Calculated properties

According to DFT-r2SCAN, Co4Rh [I4/m] has a net spin moment of 1.78 μ_B/atom. Experiment gives GeO2 (P42/mnm) a band gap of 4.68 eV (rutile, 10 K, optical absorption). At the evGW0 from r2SCAN level, rutile GeO2 [P42/mnm] shows a minimum direct band gap (evGW0) of 4.78 eV. At the r2SCAN+rVV10 level, BiITe/GaS bilayer shows an interlayer adhesion energy of 11.69 meV/Å², an interlayer separation of 3.607 angstrom and an interface dipole Δ of 0.028 eV. According to DFT-r2SCAN, Mo5Pd [P4/mmm] (constrained to the Ta5Pd lattice) has a theoretical band gap of 0.00 eV. According to DFT-r2SCAN, Sc2B3C2 [Cmmm] has an unscreened Drude plasma frequency ħω_p of 4.77 eV, a smallest principal Drude plasma energy ħω_p of 4.38 eV, an energy of the lowest-lying plasmon of 12.47 eV, a fraction of incident sunlight absorbed by an opaque specimen of 52 %, a visible light transmission (VLT) through a 10 nm film of 46 % and a bandwidth of hyperbolic dispersion of 0.00 eV. According to DFT-r2SCAN, TmNiSn [Pnma] has a mean atomic volume of 19.5 A^3/atom. According to AM05, BaNiSn3 [I4mm] has a mean atomic volume of 24.8 A^3/atom. At the DFT-r2SCAN level, Zr72Ti18N10 glass (remark: a learned potential made the glass; some cells are partly ordered) shows a mass density ρm of 6.15 g cm⁻³. According to DFT-HSE06, BiK2Se4Y [P2/m] has a theoretical band gap of 2.51 eV. At the DFT-r2SCAN level, Y3Sb2Se [P-3m1] shows a mean atomic volume of 27.9 A^3/atom. At the r2SCAN+SOC level, FeHfP [Pnma] shows a Fe orbital magnetic moment (spin quantization axis along b) of 0.088 μB and an orbital magnetic moment of iron with spins along c of 0.080 μB. According to r2SCAN+rVV10, I41/amd HfSiO4(100) on Fd-3m Si(111) has a shortest distance across the interface of 1.81 angstrom.